Crystal & Symmetry & System & Method & Remark & Result & expt. \\
\hline
monoclinic NaGdPdO$_{3}$ & C2/m & - & DFT (r2SCAN) & - & formation energy relative to the convex hull 57 meV atom⁻¹; cohesive energy per atom 5.09 eV per atom; ρ 6.93 g/cm3 & - \\
monoclinic Hf$_{2}$Zr$_{2}$Co$_{2}$In$_{5}$ & P2/m & - & DFT (r2SCAN) & - & average Bader volume per Hf atom 15.6 Å^3; average Bader volume per Zr atom 16.0 Å^3; average Bader volume per Co atom 16.9 Å^3; average Bader volume per In atom 24.8 Å^3 & - \\
UAu2Si2 & P4/nmm & - & DFT (r2SCAN) & - & 6d-projected electron count per U site in the occupied bands 2.7; normalized first moment of the occupied U 6d projected density of states about E$_{F}$ -3.44 eV; 5f-projected electron count per U site in the occupied bands 3.1; normalized first moment of the occupied U 5f projected density of states about E$_{F}$ -0.85 eV; 5d-projected electron count per Au site in the occupied bands 9.5; normalized first moment of the occupied Au 5d projected density of states about E$_{F}$ -6.15 eV & - \\
trigonal BaMg$_{2}$P$_{2}$(0001)/trigonal praseodymium(III) oxide (0001) & - & - & r2SCAN+rVV10 with HSE06 band edges & 4f levels left out & valence band discontinuity ΔE$_{v}$ (positive if higher in BaMg$_{2}$P$_{2}$) 2.28 eV; conduction band discontinuity ΔE$_{c}$ (positive if higher in BaMg$_{2}$P$_{2}$) -1.16 eV & - \\
monoclinic NpSnCl$_{5}$ & P2$_{1}$/m & - & hybrid DFT (HSE06) & - & theoretical E$_{g}$^dir 3.01 eV & - \\
trigonal CsLiNbF$_{6}$ & P312 & - & hybrid DFT (HSE06) & - & theoretical band gap 2.44 eV & - \\
rhombohedral AgInF$_{4}$ & R$\bar{3}$m & - & G0W0 from HSE06 & - & smallest direct quasiparticle gap from G0W0 on top of HSE06 4.95 eV; G0W0 offset of the lowest direct gap above the band gap (HSE06 starting point) 0.00 eV & - \\
tetragonal germania & - & interstitial oxygen diffusion, path: the easiest that leads in all three directions & r2SCAN on a learned potential's paths & - & 3D migration barrier 0.32 eV & - \\
monoclinic V$_{4}$S$_{2}$Te$_{3}$Se$_{3}$ & Pm & - & HISS & - & theoretical band gap 0.00 eV & - \\
hexagonal SrNb$_{4}$O$_{11}$ & P6$_{3}$22 & conduction-band electrons & HSE06 + SOC & - & S at carrier concentration 1e+18 cm⁻³ and T = 900 K -812 μV/K; S at carrier concentration 1e+19 cm⁻³ and T = 900 K -613 μV/K; S at carrier concentration 1e+20 cm⁻³ and T = 900 K -415 μV/K; S at carrier concentration 1e+21 cm⁻³ and T = 900 K -218 μV/K & - \\
rhombohedral Ac$_{3}$Pt$_{7}$Cu$_{2}$ & R$\bar{3}$m & - & r2SCAN, for the best-conducting or the mean polarisation & above a zero of ε1 at 0.53 eV that is too damped to count & lowest plasmon energy (best-conducting or mean polarization) 11.72 eV & - \\
orthorhombic YSi$_{3}$ & Cmcm & - & DFT (r2SCAN) & - & perceptual lightness L* 81; redness (a*) 0.00; b* (CIELAB color) 6; C* (CIELAB color) 6 & - \\
monoclinic Ag$_{2}$ZnSnO$_{4}$ & P2/c & - & hybrid DFT (HSE06) & - & theoretical E$_{g}$^dir 1.73 eV; ρ 7.10 g/cm3 & - \\
β-tin(II) sulfide & Cmcm & point defect Cl$_{S}$ & hybrid DFT (HSE06) & By its imaginary polar vibration the perfect crystal would distort at 0 K, and these numbers are for the undistorted form & (0/+) CTL above the VBM 0.57 eV; (0/+) CTL below the CBM 0.00 eV & - \\
hexagonal Ba$_{3}$LaAu$_{2}$Ga$_{6}$ & P6/mmm & - & DFT (r2SCAN) & - & principal component of the electric field gradient at the barium site 10.7 ×10²¹ V/m²; asymmetry parameter η of the Ba EFG tensor 0.38; magnitude of C$_{Q}$(Ba) 60.9 MHz; highest nuclear quadrupole resonance frequency of barium 31.2 MHz; principal component of the electric field gradient at the lanthanum site -3.57 ×10²¹ V/m²; asymmetry parameter η of the La EFG tensor 0.00 & - \\
SrNpO3 & Imma & - & r2SCAN+U & - & average partial charge on strontium by Bader partitioning 1.61 e; average partial charge on neptunium by Bader partitioning 2.47 e; average partial charge on oxygen by Bader partitioning -1.36 e & - \\
Al5P2SbAs2 & C2 & - & PET-MAD-S 1.6 (machine-learned potential) & - & v$_{L}$ (polycrystal) 5.970 km s⁻¹; transverse sound velocity v$_{t}$ of the polycrystalline aggregate 3.441 km s⁻¹; θ$_{D}$ from elastic constants 399.4 K & - \\
rhombohedral CoPt$_{3}$ & R$\bar{3}$m & - & DFT (r2SCAN) & - & logarithmic volume derivative of the magnetic moment 0.43; bulk modulus under hydrostatic loading 245 GPa & - \\
orthorhombic Rb$_{2}$BeGeSe$_{4}$ & Fddd & - & DFT (r2SCAN) & - & r2SCAN gap without SOC 2.10 eV & - \\
tetragonal lanthanum oxyfluoride (001)/cubic titanium nitride (100) & - & - & r2SCAN+rVV10 & an idealized interface; this method failed its lab check & ion-clamped inverse interfacial capacitance C$_{i}$⁻¹ -0.7 m²/F; clamped-ion EOT penalty -0.2 Å & - \\
Hf4MnRu5 & P4/mmm & - & DFT (r2SCAN) & - & ΔE$_{f}$ -0.70 eV per atom & - \\
hexagonal hafnium mononitride & P6$_{3}$/mmc & -2.25% strain applied along the [0001] axis & HISS & - & theoretical band gap 0.00 eV & unstrained HfN (Fm-3m): band gap 0 eV (a metal, no gap) \\
tetragonal SrAg$_{6}$P$_{2}$ & P4/mmm & - & DFT (r2SCAN) & - & reflectivity at 450 nm 42 %; reflectivity at 550 nm 45 %; reflectivity at 633 nm 40 %; reflectivity at 650 nm 39 % & - \\
triclinic LaNiO$_{4}$ & P$\bar{1}$ & - & hybrid DFT (HSE06) & - & maximum spin magnetic moment on a single atom 0.887 μ_B & - \\